First-principles data

compound & symmetry & case & experiment & theory & remark & volume [Å³/atom] \\
\hline
intermetallic ScFeGa$_{5}$ & P4/mmm & - & - & PET-OMat-S (machine-learned potential) & - & 16.4 \\
As$_{2}$BaSb & C2/m & - & - & PET-MAD-S 1.6 (machine-learned potential) & - & 30.3 \\
Ga4AlBN6 & R3 & at 8 GPa & - & mBEEF & doubtful: the pseudopotential, basis or grid may have caused an error & 9.8 \\
lithium ruthenium phosphide (LiRu$_{6}$P$_{4}$) & P-6m2 & - & - & r²SCAN & - & 13.4 \\
Cl$_{4}$Cu$_{2}$FK & P2$_{1}$/c & - & - & r²SCAN & - & 22.6 \\
sodium holmium telluride (NaHoTe$_{2}$) & R-3m & - & - & r2SCAN+rVV10 & - & 30.7 \\
lanthanum titanium platinum germanide (LaTiPt$_{2}$Ge$_{2}$) & P-3m1 & - & - & PBEsol & - & 18.7 \\
Sc2SnC & P63/mmc & - & - & r²SCAN & - & 18.2 \\
C$_{4}$SiV$_{2}$W & P3m1 & - & - & PBEsol & - & 11.3 \\
AlB$_{2}$Mn$_{2}$ MAB phase & - & -2% uniaxial strain along [001] & unstrained AlB2Mn2 (Cmmm): volume 9.35 Å³/atom (diffraction) & HSE06 & - & 8.7 \\
F$_{3}$OP & P-3m1 & - & - & r2SCAN+rVV10 & - & 13.9 \\
La3YAl4S12 & Pm & - & - & r²SCAN & - & 20.4 \\
AgC$_{4}$InN$_{4}$ & P-43m & at 6 GPa & - & LDA & - & 21.7 \\
cesium copper mercury arsenide (Cs$_{4}$CuHgAs$_{2}$) & C2/m & - & - & r²SCAN & - & 36.5 \\
Cs2Ta3Cl9 & C2/m & - & - & r2SCAN+rVV10 & - & 27.6 \\
intermetallic TiPd$_{2}$Al$_{3}$ & P4/mmm & - & - & r²SCAN & - & 14.9 \\
SrCu2O2 & I41/amd & +1% biaxial strain in the (001) plane & - & PBEsol & - & 14.5 \\
P-AlCTi$_{3}$ & - & +1.5% uniaxial strain along [110] & - & r²SCAN & - & 14.6 \\
BeAlSiO3N & P63/m & - & - & r²SCAN & - & 10.0 \\
BaYPdNiO5 & P4mm & - & - & PET-OMat-S (machine-learned potential) & - & 13.6 \\
Tl2CaGeCl6 & R-3 & - & - & r2SCAN+rVV10 & - & 28.2 \\
GdN$_{2}$OTa & Pna2$_{1}$ & - & - & r²SCAN & - & 12.6 \\
niobium silicide (Nb$_{4}$Si$_{3}$) & I4/mmm & - & - & r²SCAN & - & 16.0 \\
intermetallic MnFeCo$_{4}$Ga$_{2}$ & R-3m & - & - & r²SCAN & - & 11.4 \\